Simulation summary

[r2SCAN] Li₂Ti₂CoRhSi₂ (space group #115): conduction-band density-of-states effective mass = 5.6 mₑ, electron effective density of states (Nc) at 300 K = 3.3e+20 cm⁻³, energy of the next conduction band above the lowest one = 0.00 eV, hole effective mass = 1.8 mₑ, hole density-of-states effective mass = 3.3 mₑ, valence band effective density of states Nv at 300 K = 1.5e+20 cm⁻³
[PBEsol] rocksalt thorium monocarbide: formation enthalpy = -0.3 eV per atom; vs measured: formation enthalpy -123.8 kJ/mol (298 K, standard enthalpy of formation)
[r2SCAN+U] cesium calcium uranium oxide (Cs₂CaU₂O₇) (space group #139): volume per atom = 19 Å³/atom
[r2SCAN] Zr5Ru (space group C2/m): 11 component of the elastic stiffness tensor in Voigt notation = 185 GPa, 12 component of the elastic stiffness tensor in Voigt notation = 75.5 GPa, 13 component of the elastic stiffness tensor in Voigt notation = 68.6 GPa, 22 component of the elastic stiffness tensor in Voigt notation = 184 GPa, 23 component of the elastic stiffness tensor in Voigt notation = 59.1 GPa, 33 component of the elastic stiffness tensor in Voigt notation = 156 GPa
[HSE06] strontium titanium vanadium oxide (SrTiV₂O₈) (space group #15): calculated min. direct gap = 4.01 eV, calculated SOC-corrected band gap = 3.94 eV
[r2SCAN] GePS (space group #62): volumetric mass density = 3.27 g/cm^3, formation energy with respect to competing phases = 81 meV atom⁻¹, cohesion energy = 3.55 eV per atom
[PBEsol] RhC₆N₆H₃ (space group #162): volume per atom = 14 Å³/atom
[r2SCAN] Ta₂Si (ditantalum silicide) (space group #164), -2% biaxial strain in the (10-10) plane: cell length c = 5.322 Å, volumetric mass density = 12.44 g/cm^3, average nearest-neighbor distance ⟨dNN⟩ = 2.521 Å, shortest Ta–X distance (X in the first shell) = 2.521 Å, largest Ta–ligand distance in the first coordination shell = 2.860 Å, out-of-plane strain normal to (101̄0) = 3.204 %; vs measured: unstrained Ta2Si (tetragonal, I4/mcm): density 13.54 g/cm³ (theoretical density)
[r2SCAN+rVV10] BaSc2Te4 (space group Pnma): energy above the convex hull = 0.0 meV atom⁻¹, cohesion energy = 4.62 eV per atom, volumetric mass density = 5.49 g/cm^3, ΔHf (incl. SOC) = -1.657 eV per atom
[r2SCAN] zirconium indium carbide (Zr₃InC) (space group #221): G-modulus = 80.3 GPa, elastic modulus (E) = 202 GPa
[r2SCAN] Ti-Rh-Ir compound Ti₂RhIr (space group #65): D(EF) with spin-orbit interaction = 1.06 per eV per atom, spin-orbit-corrected cohesive energy E_coh = 6.10 eV per atom
[r2SCAN+rVV10] potassium copper hafnium sulfide (KCuHfS₃) (space group #63): formation enthalpy = -1.5 eV per atom
[r2SCAN] lithium magnesium palladium fluoride (Li₂MgPdF₆) (space group #1): energy above the convex hull = 71 meV atom⁻¹, cohesion energy = 4.20 eV per atom, volumetric mass density = 3.80 g/cm^3
[r2SCAN] Ba-Pt-Ga compound Ba₄Pt₂Ga₃ (space group #12): 46 component of the elastic stiffness tensor in Voigt notation = -5.7 GPa
[HSE06] Ra2GdOsO6 (space group Fm-3m): calculated energy band gap = 1.9 eV
[r2SCAN] La2Pt4P3 (space group I-4m2): G-modulus = 52.8 GPa, elastic modulus (E) = 142 GPa, negative ratio of transverse to axial strain = 0.34, volumetric mass density = 11.2 g/cm^3, modulus of hydrostatic compression = 150 GPa, elastic anisotropy (universal index) = 0.41